With PBEsol+SOC, we obtain for NbSi2O6 in P-31m a near-Fermi-level density of states (DOS, window half-width ≈ 0.2 eV) of 0.580 states/eV per atom. With r2SCAN, we obtain for Ti3RhN in Cmcm an interband ε2 averaged over 800–2500 nm of 46. Calculations on K2LiNp3S8 in P1 with r2SCAN+rVV10 yield a Vzz(Li) of 0.078 ×10²¹ V/m², a Li quadrupolar asymmetry parameter ηQ of 0.55, a Li NQCC (absolute value) of 0.076 MHz and a maximum lithium nuclear quadrupole resonance (NQR) frequency of 0.040 MHz. With r2SCAN with HSE06 band edges, we obtain for a Ca-on-Bi antisite in Ca2AgBiS4 in Fmm2 (in the growth that favours it most) (remark: further charges may be stable) a formation energy (charge +1, Fermi level at VBM) of 1.19 eV, a formation energy (charge 0, Fermi level at VBM) of 0.66 eV and a formation energy (charge -1, Fermi level at VBM) of 0.75 eV. Calculations on Pnma TlAgTe(001) grown on Pnma LaBO3(100) with r2SCAN+rVV10 with HSE06 band edges yield a band offset VBM(TlAgTe) − VBM(LaBO3) of 3.30 eV and a band offset CBM(TlAgTe) − CBM(LaBO3) of -2.55 eV. Calculations on a missing N atom in strontium cyanate (SrC2O2N2) in R3c (site 18b at 0.04 0.13 0.38, in equilibrium with the phases into which the crystal would decompose) with r2SCAN with HSE06 band edges yield a formation energy (charge +1, Fermi level at VBM) of -0.92 eV, a formation energy (charge 0, Fermi level at VBM) of 2.01 eV and a formation energy (charge -1, Fermi level at VBM) of 6.26 eV. Calculations on P-4m2 AlInP2(100) [zincblende (110)] grown on I-42d CuAlSe2(110) with r2SCAN+rVV10 with dielectric-dependent hybrid r2SCAN band edges (remark: not checked against measurements) yield a band offset VBM(AlInP2) − VBM(CuAlSe2) of 0.11 eV and a band offset CBM(AlInP2) − CBM(CuAlSe2) of -0.08 eV. With r2SCAN+U, we obtain for MgCo3P8O24 in C2 an electron DOS mass mde of 21 m0, an effective conduction band density of states (300 K) of 2.5e+21 cm^-3, a gap to the next-higher conduction band in the same spin channel of 0.00 eV, a mdh* of 18 m0, a VB effective density of states at 300 K of 2e+21 cm^-3 and a spacing between the uppermost valence band and the next one of like spin of 0.00 eV. Calculations on Lu4HfZrN6 in C2/m with HSE06 yield a near-Fermi-level density of states (DOS, window half-width ≈ 0.4 eV) of 0.145 states/eV per atom and a ΔE_mix vs. P-3m1 Lu2HfN3 and P-3m1 Lu2ZrN3 of -0.561 meV/atom. With r2SCAN, we obtain for Sr2CaPt7Si2 in R-3m an imaginary part of the dielectric constant due to interband transitions at 3 eV of 9.4 and an imaginary part of the dielectric constant due to interband transitions at 5 eV of 5.3. As measured, CdGeO3 (C2/c) has a volume of 12.98 Å³/atom (diffraction). Calculations on ilmenite-type cadmium metagermanate with HSE06 yield a cell volume per atom of 11.4 Å^3/atom. Calculations on the (100) surface of CaYCu4Si4 in P4/mmm (ending in YCu2Si2 over CaCu2Si2) with r2SCAN yield a WF of 4.30 eV. With r2SCAN, we obtain for Ba5V5O14 in P-3m1 a magnetic moment of 0.04 μ_B/atom. With SevenNet-0 (machine-learned potential), we obtain for a neutral La-on-Ba antisite (site 2 of 2) in Ba3LaSn2O9 in P-3m1 (30-atom cell, from the pure elements) a ΔEf of -2.16 eV. Calculations on Mg5TeSe4 in P3m1 with r2SCAN+rVV10 yield a spontaneous polarization Ps of 48.8 μC/cm2, an upper bound on the polarization switching barrier of 67.1 meV/atom, an upper limit on the depth of the polar energy well of 59.4 meV/atom, an upper bound on the theoretical polarization switching field of 28.6 MV/cm and an energy of the nonpolar reference structure relative to the polar phase of 59.4 meV/atom. With r2SCAN, we obtain for Ba2CaWN4 in Pmmn an electron m* (∥ a) of 0.61 m0, an electron m* (∥ b) of 0.68 m0 and a conduction-band effective mass along c of 1.7 m0. Calculations on potassium yttrium pyrophosphate (KYP2O7) in P21/c with r2SCAN yield an energy above the hull (EAH) of 10 meV/atom, a cohesive energy per atom of 5.78 eV atom⁻¹ and a mass density of 2.92 g/cc. With r2SCAN, we obtain for ZnPdF6 in R-3 (at 600 K) a cubic-to-harmonic force ratio in percent at classical thermal displacements of 24, a % of heat-carrying phonon scattering from 4ph processes of 17 and a percentage contribution of tunneling to thermal conductivity of 13. Calculations on ScHf2Rh3 in P4/mmm with r2SCAN yield a hyperbolic bandwidth of 0.00 eV and an interband ε2 averaged over 800–2500 nm of 17. With HSE06 + spin-orbit coupling, we obtain for free carriers (electrons) in rhombohedral aluminum fluoride a Seebeck coefficient S at T = 900 K and doping concentration 1e+18 cm⁻³ of -558 μV K⁻¹, a Seebeck coefficient S at T = 900 K and doping concentration 1e+19 cm⁻³ of -361 μV K⁻¹ and a Seebeck coefficient S at T = 900 K and doping concentration 1e+20 cm⁻³ of -175 μV K⁻¹. With r2SCAN, we obtain for Th2N2Te in I4/mmm a bulk elastic modulus of 84 GPa. With r2SCAN and r2SCAN+rVV10, we obtain for BaAsS3 in P21/c a highest polar longitudinal optical phonon frequency of 460 cm⁻¹. With r2SCAN, we obtain for MnCoGe in Pnma a mean linear CTE at 300 K of 12.4 ppm/K, an average linear CTE (300–1000 K) of 13.5 ppm/K, a direction-averaged linear thermal expansivity at 300 K from a full quasi-harmonic calculation of 13.4 ppm/K, an electronic thermal expansion coefficient αel of 0.3 ppm/K, a mode-averaged Grüneisen parameter ⟨γ⟩ at T = 300 K of 1.70 and a rate of pressure rise with temperature at constant volume at 300 K of 5.0 MPa/K. With r2SCAN, we obtain for LaMg2Zn in Cmcm a Mg NQCC (absolute value) of 3.04 MHz, a maximum magnesium nuclear quadrupole resonance (NQR) frequency of 0.874 MHz, a Vzz(Zn) of -1.46 ×10²¹ V/m², a Zn quadrupolar asymmetry parameter ηQ of 0.24, a Zn NQCC (absolute value) of 4.32 MHz and a maximum zinc nuclear quadrupole resonance (NQR) frequency of 1.28 MHz. Calculations on Ta substituting for Ti in TiFe4In in F-43m (1 in 4) with PBEsol (remark: doubtful) yield a substitution energy of 0.44 eV. With r2SCAN, we obtain for ZrPdAl2 in Cmcm a real dielectric function ε1(633 nm) of 0.53 and an imaginary dielectric function ε2(633 nm) of 24. With HSE06, we obtain for Sr3Ga2(SeO3)6 in R-3c a calculated E_gap of 5.36 eV. Calculations on CsNiIrBr6 in P312 with r2SCAN+U+rVV10 yield an energy above the hull (EAH) of 63 meV/atom, a mass density of 4.80 g/cc and a formation energy per atom including spin-orbit coupling of -0.812 eV atom⁻¹. With r2SCAN, we obtain for Y3PtIn5 in P-62m a PDOS(EF) of yttrium 4d orbitals per eV per atom of Y of 0.49, a PDOS(EF) of platinum 5d orbitals per eV per atom of Pt of 0.073, a PDOS(EF) of indium 5s orbitals per eV per atom of In of 0.016 and a PDOS(EF) of indium 5p orbitals per eV per atom of In of 0.13. Calculations on Fe on Al's site in Sr6Al7O16F in I-42d (site 16e at 0.02 0.73 0.39) with r2SCAN with HSE06 band edges yield a zero-phonon line (ZPL) for electron capture at q = +1 of 3.80 eV, a relaxation energy for electron capture in charge state +1 of 1.44 eV, a ⟨ħω⟩ (e⁻ capture, initial q = +1) of 82 meV, a peak photon energy emitted if electron capture by the +1 charge state is radiative of 2.36 eV and an emission linewidth at 300 K for electron capture by the +1 charge state of 0.84 eV. With SevenNet-0 (machine-learned potential), we obtain for Y2Sc6C in Fm-3m (remark: without LO-TO splitting) a highest Γ-point phonon frequency of 331 cm⁻¹. Calculations on TaRhCoZn in F-43m (+1.2% biaxial strain in the (110) plane) with PBEsol+DMFT yield a maximum dynamically screened moment of a d shell in the paramagnetic state of 0.455 Bohr magnetons, a largest instantaneous d-shell magnetic moment of 1.465 Bohr magnetons and a quasiparticle mass enhancement 1/Z of 1.521.